Simulation summary

Calculations on LaYbZn2 (Fm-3m) with r²SCAN yield a La 5d contribution to N(EF) in states per eV per La atom of 1.00, a La 4f contribution to N(EF) in states per eV per La atom of 0.13, an Yb 5d contribution to N(EF) in states per eV per Yb atom of 0.57, an Yb 4f contribution to N(EF) in states per eV per Yb atom of 0.88 and a Zn 3d contribution to N(EF) in states per eV per Zn atom of 0.009.
With r2SCAN+rVV10, we obtain for Ba2InSbAs (P21/m) a R(450 nm) of 37 %, a R(550 nm) of 35 %, a R(633 nm) of 37 % and a R(650 nm) of 37 %.
Calculations on Cs2RbKV2O7 (C2/m) with r2SCAN shifted to the HSE06 gap yield a n(0) of 1.77, an electronic part of the relative permittivity (εel) of 3.14, a n at 589 nm of 1.81, a static electronic birefringence of 0.094, a birefringence value (Δn) at λ = 589 nm of 0.099 and a reciprocal dispersive power of 31.
Calculations on Sb2TeS2 (R3m) with r2SCAN+SOC (remark: The undoped crystal's own electrons and holes change the coefficient by 10 μV/K or more up to 10¹⁸ per cm³ at 600 K and up to 10¹⁹ at 900 K, and the second set's often at heavier doping and lower temperature too. Those values hang on the gap, and on giving electrons and holes the same relaxation time. r2SCAN usually makes a gap too narrow. HSE06 gives these bands a gap of 0.70 eV) yield a σ/τ (undoped, 300 K) of 0.00016 ×10¹⁸ per Ω m s, a σ/τ (undoped, 600 K) of 0.058 ×10¹⁸ per Ω m s and a σ/τ (undoped, 900 K) of 0.55 ×10¹⁸ per Ω m s.
With HSE06+SOC, we obtain for p-type transport in GeP3 (germanium triphosphide) (R-3m) a Seebeck coefficient at 300 K and a carrier concentration of 1e+18 cm⁻³ of 2 μV/K, a Seebeck coefficient at 300 K and a carrier concentration of 1e+19 cm⁻³ of 2 μV/K, a Seebeck coefficient at 300 K and a carrier concentration of 1e+20 cm⁻³ of 2 μV/K and a Seebeck coefficient at 300 K and a carrier concentration of 1e+21 cm⁻³ of 2 μV/K.
With r²SCAN, we obtain for K2PaTe3O12 (R-3m) a distance between the nearest tellurium and oxygen atoms of 1.94 Å, a distance between the nearest protactinium and oxygen atoms of 2.16 Å and a distance between the nearest potassium and oxygen atoms of 3.05 Å.
Calculations on Tl2Mg(SeO3)2 (R-3m) with r2SCAN shifted to the HSE06 gap+SOC yield an absorption threshold for vertical transitions at α = 1 μm⁻¹ of 3.71 eV, a calculated offset of the absorption onset above the band gap of 0.12 eV, an absorption threshold for vertical transitions at α = 10 μm⁻¹ of 4.28 eV, an absorption coefficient at 589 nm from direct transitions of 0.00 per μm and an ideal solar cell efficiency for a 0.5 μm thick absorber with direct absorption only of 0.5 %.
With LDA (VWN), we obtain for TiS2 (titanium disulphide) (P63/mmc) a N(E) within ~0.2 eV of EF of 0.437 states/eV per atom.
Measurements on SrCuSeF (P4/nmm) find a = 4.063, c = 8.842 Å (diffraction). With r²SCAN, we obtain for SrCuSeF (P4/nmm) a cell parameter a of 4.051 Å and a unit-cell edge length c of 8.841 Å.
With r2SCAN shifted to the HSE06 gap, we obtain for Cs2AgF8 (C2/m) a n(0) of 2.04, an electronic part of the relative permittivity (εel) of 4.18, a n at 589 nm of 1.70, a static electronic birefringence of 0.294, a birefringence value (Δn) at λ = 589 nm of 1.474 and an absorption threshold for vertical transitions at α = 1 μm⁻¹ of 1.66 eV.
With r²SCAN, we obtain for Ti2PdN (P63/mmc) a Ti 3d contribution to N(EF) in states per eV per Ti atom of 1.09, a Pd 4d contribution to N(EF) in states per eV per Pd atom of 0.29 and a N 2p contribution to N(EF) in states per eV per N atom of 0.098.
Calculations on C11H16N2O3 (P-1) with HSE06 yield a calculated electronic band gap of 4.2 eV.
Calculations on Cu3ZnGa3 (R3m) with r²SCAN yield an enthalpy of formation of -0.1 eV atom⁻¹.
Calculations on Hf2MoB2 (Immm) with r²SCAN yield an imaginary part of the interband dielectric function at 3 eV of 14 and an imaginary part of the interband dielectric function at 5 eV of 8.7.
Measurements on Ca2Mg5Si8O22(OH)2 (C2/m) find a formation enthalpy of -12359 kJ/mol, or -3.1242 eV/atom (tremolite, 298 K). Calculations on tremolite (Ca2Mg5Si8O22(OH)2) with PBE+D3 yield an enthalpy of formation of -2.8 eV atom⁻¹.
Calculations on Si on Ga's site in KGaH4 (Pnma) (in equilibrium with the phases into which the crystal would decompose) with r2SCAN with HSE06 band edges yield a defect formation energy at mid-gap of -0.14 eV.
Calculations on C5H10N2O2 (P21/c) with r2SCAN+rVV10 yield a single-crystal elastic constant C46 of 1.5 GPa.
With r²SCAN, we obtain for La2TiRh4As3 (P-4m2) a bulk modulus K of 143 GPa.
Calculations on tetragonal Nb21S8(110)/cubic SrMg(100) with r2SCAN+rVV10 yield a work of separation per unit area of 2.32 J/m2 and a shortest interatomic distance across the interface of 2.66 Å.
With r²SCAN, we obtain for NaBeB3O6 (Pna21) an E_above_hull of 9 meV atom⁻¹, a crystal binding energy relative to isolated atoms of 6.31 eV atom⁻¹ and a mass density of 2.25 g/cm³.
Calculations on LiBi2 (C2/m) with r2SCAN+rVV10 yield an elastic shear modulus of 9 GPa and a Young's modulus of 25 GPa.
With r²SCAN, we obtain for Zr6IrSe2 (P-62m) a bulk modulus K of 131 GPa.
With r2SCAN+U+rVV10, we obtain for NpVI6 (P-31m) a mass density of 5.42 g/cm³ and a formation enthalpy with spin-orbit coupling of -0.958 eV atom⁻¹.
Calculations on Sr2Pd4Ga3Sn (P-4m2) with r²SCAN yield an imaginary part of the interband dielectric function at 0.5 eV of 101, an imaginary part of the interband dielectric function at 0.75 eV of 51, an imaginary part of the interband dielectric function at 1 eV of 41, an imaginary part of the interband dielectric function at 1.25 eV of 28, an imaginary part of the interband dielectric function at 1.5 eV of 21 and an imaginary part of the interband dielectric function at 2 eV of 9.0.
With r2SCAN+SOC, we obtain for Rb2NaCdCl5 (Cmc21) a SOC-induced valence-band spin splitting of 8 meV, a valence-band spin-splitting coefficient α of 0.13 eV Å and a magnitude of the conduction-band spin splitting of 0.00 meV.
With r2SCAN+D4+SOC, we obtain for C18H12N4 (P-1) a CBM effective mass of 1.36 m0.
Calculations on Al5P3O3 (Pmm2) with r²SCAN (remark: without LO-TO splitting) yield a highest phonon wavenumber at q = 0 (without LO–TO splitting) of 1083 cm⁻¹.
With r²SCAN, we obtain for La6IrPt5 (C2/m) a ħω_p (intraband, unscreened) of 4.69 eV, a lowest principal unscreened plasma frequency of 4.59 eV, a first (lowest) plasmon energy of 1.02 eV, a width of the transparency window above the plasmon of 0.00 eV, a localised surface plasmon Q factor (−ε1/ε2) for 633 nm light of 0.31 and a solar-weighted absorptance of an optically thick sample of 47 %.
Calculations on Ti5Sn3 on a gallium antimonide (100) substrate with r2SCAN with HSE06 band edges (remark: this method failed its lab check) yield a φBn of 0.54 eV and a φBp of 0.00 eV.
Calculations on Zn4Ga6O12S (I-43m) with r²SCAN yield an elastic shear modulus of 38 GPa and a Young's modulus of 102 GPa.
Experimentally, unstrained UNi2In (MnCu2Al type, Fm-3m) has a band gap of 0 eV (a metal, no gap). Calculations on Heusler UNi2In (+3.6% (001) biaxial strain) with GGA-PBEsol yield a calculated electronic band gap of 0.0 eV.
Calculations on GaNbO4 (gallium orthoniobate) (Pnc2) with PET-MAD-S 1.6 (machine-learned potential) yield a lowest zone-centre optic mode frequency (negative when imaginary) of 115.1 cm⁻¹, a direction-averaged lattice contribution to the thermal conductivity at 300 K of 4.909 W/mK and an average κL at 300 K (isotopically pure) of 4.918 W/mK.